Reported measurements

[measured] TiCr2 (Fd-3m, Z = 8): volume of the conventional unit cell = 337.8 Å³, or 14.08 Å³ per atom